Co₃NiAs₄ in Pm by r²SCAN => resistivity times mean free path along worst axis 24.5 ×10⁻¹⁶ Ω m², spin polarisation of current 52 %
Zr₃IrC in Cmcm by r²SCAN => states at the Fermi level 0.77 per eV per atom
C₁₀H₁₃NO in P2₁ by r2SCAN+rVV10 shifted to the HSE06 gap => onset of direct absorption at 1 per μm 4.93 eV, theoretical onset above band gap 0.01 eV, onset of direct absorption at 10 per μm 4.98 eV, direct absorption at 589 nm 0.00 per μm, efficiency of an ideal solar cell 0.5 μm thick by direct absorption 0.0 %
Ca6Fe2O in Fm-3m by r²SCAN (remark: doubtful: the run may have ended in a false, metastable or unconverged electronic or spin state) => volume 27 Å³/atom
CoAlCr₄S₈ in F4̄3m by r²SCAN => mean on site force constant (Co) 109 N/m, mean on site force constant (Al) 183 N/m, mean on site force constant (Cr) 192 N/m, mean on site force constant (S) 159 N/m
LaBi₂O₄I in P4/mmm, (001) slab by r²SCAN (remark: may be polar) => surface energy 0.8 J/m2
Sr₃CoMn₂O₉ in C2/m by r²SCAN => Curie Weiss temperature 265 K
V₈O in P4₂/mnm, temperature: 300, mass of: O, mass: 200.0 by Boltzmann equation in r2SCAN, with O's mass set to 200 (remark: without scattering by electrons; metallic, and in good metals electrons carry most of the heat; the lattice part leaves out scattering by electrons, so may be too high) => lattice thermal conductivity along b at 300 K by the Boltzmann equation in r2SCAN, with one element's mass changed 12.66 W/(m K), lattice thermal conductivity along c at 300 K by the Boltzmann equation in r2SCAN, with one element's mass changed 24.33 W/(m K)
C₇H₅N₃O₂ in P1̄ by r2SCAN+rVV10 => energy above hull 315 meV/atom, cohesive energy 5.17 eV/atom, density 1.60 g/cm³
CsNaNbF6 in P-31c by r²SCAN => theoretical least direct gap 0.87 eV
CdSnBr6 in R-3 by G0W0@HSE06 => least direct gap by G0W0 from HSE06 2.83 eV, excess of the least direct gap over the band gap by G0W0 from HSE06 0.00 eV
Co3RhTe8 in C2/m by r2SCAN+rVV10 => resistivity times mean free path along worst axis 30.5 ×10⁻¹⁶ Ω m²
Ge(TeO₃)₂ in P2₁/c, Pm substitutional on Te (PmTe) by r2SCAN with HSE06 band edges (remark: further charges may be stable) => zero phonon line (electron capture at charge 0) 3.84 eV, relaxation energy (electron capture at charge 0) 1.23 eV, mean phonon energy (electron capture at charge 0) 49 meV, lower bound on the Huang Rhys factor (electron capture at charge 0) 25.0, classical barrier to nonradiative capture (electron capture at charge 0) 1.38 eV, emission peak if radiative (electron capture at charge 0) 2.61 eV
Th₃PuN₆ in P1̄ by r²SCAN => energy above hull 11 meV/atom, cohesive energy 6.59 eV/atom, density 9.96 g/cm³, formation energy with spin-orbit coupling -1.656 eV/atom
Sr₃Au₈In₃ in C2/m by r²SCAN (remark: metallic, and in good metals electrons carry most of the heat) => bulk over shear modulus 3.47, longitudinal sound speed 2.96 km/s, transverse sound speed 1.35 km/s, mean sound speed 1.52 km/s, Debye temperature 158 K, minimum lattice thermal conductivity 0.38 W/(m K)
Ag₂GaAl₆ in C2/m, (100) slab, 16.9 Å thick film by HSE => theoretical band gap 0.0 eV
La₂PdTe in Cmcm by r2SCAN+rVV10 => bulk modulus 64 GPa
CoMn₃B₂ in Fmm2 by GGA-PBEsol => lowest optical phonon at the zone centre (negative if imaginary) 185.8 cm⁻¹
Sc4Ta2Ga3C3 in C2/c by r²SCAN => plasma frequency 2.70 eV, rms Fermi velocity 3.53 ×10⁵ m/s, resistivity times mean free path 24.5 ×10⁻¹⁶ Ω m², lowest plasma frequency 1.53 eV, highest plasma frequency 3.19 eV, resistivity times mean free path along best axis 17.8 ×10⁻¹⁶ Ω m²
Sr₂Pt₄Ga₃Sn in P4̄m2 by r²SCAN => electrons per atom (filled shells, Pt 5d) 9.1, band centre from the Fermi level (filled shells, Pt 5d) -3.44 eV, electrons per atom (filled shells, Ga 4s) 1.3, band centre from the Fermi level (filled shells, Ga 4s) -6.68 eV, electrons per atom (filled shells, Ga 4p) 2.3, band centre from the Fermi level (filled shells, Ga 4p) -3.33 eV
Cs4Nb3Si4O17 in C2/m by r²SCAN => mean Bader basin volume (Cs) 32.7 Å³, mean Bader basin volume (Nb) 9.6 Å³, mean Bader basin volume (Si) 2.8 Å³, mean Bader basin volume (O) 15.5 Å³
2H-WSe2 in P63/mmc, +1.12% shear strain between [11-20] and [1-100] by rev-vdW-DF2 => hole mass (harmonic mean over directions) 0.897 m_e, energy relative to the unstrained cell 0.618 meV/atom, shear stress 0.859 GPa; vs measured: WSe2 (single layer, P63/mmc): hole mass = 0.54 m_e (monolayer, film, ARPES)
GaTe0.75S0.25 in P63/mmc, random alloy by r2SCAN+rVV10 => energy of formation -0.5 eV/atom
KZnP in P6₃/mmc by r²SCAN => shear modulus 30.4 GPa, Young's modulus 73.4 GPa, Poisson ratio 0.21, density 3.10 g/cm³, hydrostatic bulk modulus 37.2 GPa, universal anisotropy index 1.3